DFT results

half-Heusler TiPdGe, (110) biaxial strain, ε = -1.5% | vdW-DF-C09 | cell volume per atom 16.8 Å^3/atom; vs experimental value: unstrained TiPdGe (P-62m): volume 15.52 Å³/atom (293 K, diffraction)
C$_{10}$H$_{10}$O$_4$ (P-1, No. 2) | r²SCAN+rVV10 | m$_e$* (DOS) 9.1 m_0 | effective conduction band density of states (300 K) 6.9e+20 cm^-3 | energy separation between the two lowest conduction bands 0.11 eV | m$_h$ 8.4 m_0 | valence band DOS mass 8.7 m_0 | effective density of states for holes at T = 300 K 6.4e+20 cm^-3
vacancy-ordered double perovskite Rb2HfCl6 (Fm-3m), (111) surface, 11.7 Å film | r²SCAN+rVV10 | surface electron affinity (EA) 2.59 eV
P212121 BeO2H2(001) on R-3m BaTiF6(11-20) | r²SCAN+rVV10 | work per unit area to separate the interface into two free surfaces 0.385 J/m² | shortest distance across the interface 1.74 angstrom | interface dipole barrier 0.440 eV